First-principles data

cubic NbMoF6 (space group Fm-3m)
functional: r2SCAN+U
ΔEf: -2.86 eV per atom

triclinic (Se6)(NH3)2 (space group P-1)
functional: r2SCAN+D4
ΔEf: -0.15 eV per atom

rhombohedral Ge3Sn3N8 (space group R-3m), +2% (11-20) biaxial strain
functional: PBEsol
remark: doubtful: the gap is so narrow that the bands may be inverted
average electron effective mass: 0.11 m_0

tetragonal potassium aluminum tetrafluoride (space group I-4m2), (1 0 0) face, film 7.3 angstroms in thickness
functional: HSE06@PBE
calculated band gap Eg: 8.56 eV

trigonal KBe2H5 (space group P321)
functional: r²SCAN
magnetic moment: 0.00 μ_B/atom

orthorhombic IrAsTe (space group Pca2_1)
functional: r²SCAN
crystal density: 10.97 g/cm3
measured: IrAsTe (pyrite type, Pa-3): density = 11.19 g/cm³ (298 K, X-ray density)

tetragonal lutetium arsenate (space group I4_1/amd)
functional: HSE06@PBE
calculated band gap Eg: 5.66 eV

CrSeI (space group Pmmn)
functional: r2SCAN+rVV10
remark: the magnetic order is undecided
magnetic moment: 1.00 μ_B/atom

trigonal lithium hafnium chloride (space group P-31m)
functional: r2SCAN+rVV10
atomic volume: 22.2 Å³/atom

triclinic MnFeOF5 (space group P1)
functional: r2SCAN+rVV10
atomic volume: 11.2 Å³/atom

orthorhombic Cs2SrCl4 (space group Pbam)
functional: r2SCAN+rVV10
remark: without LO-TO splitting
highest phonon wavenumber at q = 0 (without LO–TO splitting): 222 cm⁻¹

P2O2NH7 (space group P1)
functional: r2SCAN+D4
ΔEf: -0.63 eV per atom

orthorhombic Li4Sm3Ge4 (space group Immm)
functional: PBE
atomic volume: 19.8 Å³/atom
measured: volume = 19.51 Å³/atom (200 K, diffraction)

tetragonal Li7Cu2Au2Si4 (space group P-42m)
functional: r²SCAN
magnetic moment: 0.00 μ_B/atom

double perovskite Ba2ScSbO6
functional: a calculation of effective masses (r2SCAN on HSE06's structure, without spin-orbit coupling)
avg. mh*: 2.00 m_0
conduction-band density of states effective mass: 1.22 m_0
m*e along the lightest axis: 0.60 m_0
maximum directional electron effective mass: 0.60 m_0
energy of the next band above the CBM at the same k-point, relative to the CBM: 1.04 eV
valence-band DOS effective mass: 6.73 m_0

monoclinic Sr2InMoO6 (space group P2_1/c)
functional: r2SCAN+U
ΔEf: -2.58 eV per atom

triclinic Fe2(SO4)2F3 (space group P-1)
functional: r2SCAN+U
magnetic moment: 0.00 μ_B/atom

monoclinic RbTlWO4 (space group C2/c)
functional: r²SCAN
ε_inf: 3.19
lowest zone-centre optical mode frequency: 11 cm⁻¹
ω_max(Γ) with LO–TO splitting: 934 cm⁻¹

rock-salt barium sulphide, pressurized to 1.5 GPa
functional: PBEsol
remark: without LO-TO splitting
highest phonon wavenumber at q = 0 (without LO–TO splitting): 157 cm⁻¹
measured: BaS (Fm-3m) at ambient pressure: highest zone-centre phonon = 150 cm⁻¹ (infrared reflection TO mode)

half-Heusler titanium cobalt antimonide (space group F-43m)
functional: LDA
atomic volume: 15.9 Å³/atom

K4Tc2NCl9 (space group P4/mmm)
functional: r2SCAN+rVV10
crystal density: 2.73 g/cm3
energy relative to the most stable decomposition products: 4 meV/atom
cohesive energy (E_coh): 3.75 eV per atom

tetragonal NbIr (space group P4/mmm)
functional: PBEsol
remark: without LO-TO splitting
highest phonon wavenumber at q = 0 (without LO–TO splitting): 209 cm⁻¹

tetragonal beryllium metaphosphate (space group I-42m)
functional: DD-r2SCANH
lowest direct band-to-band transition energy minus band gap in DD-r2SCANH: 0.07 eV

hexagonal ScBeGe (space group P6_3/mmc)
functional: r²SCAN
shear modulus: 86 GPa
modulus of elasticity in tension: 200 GPa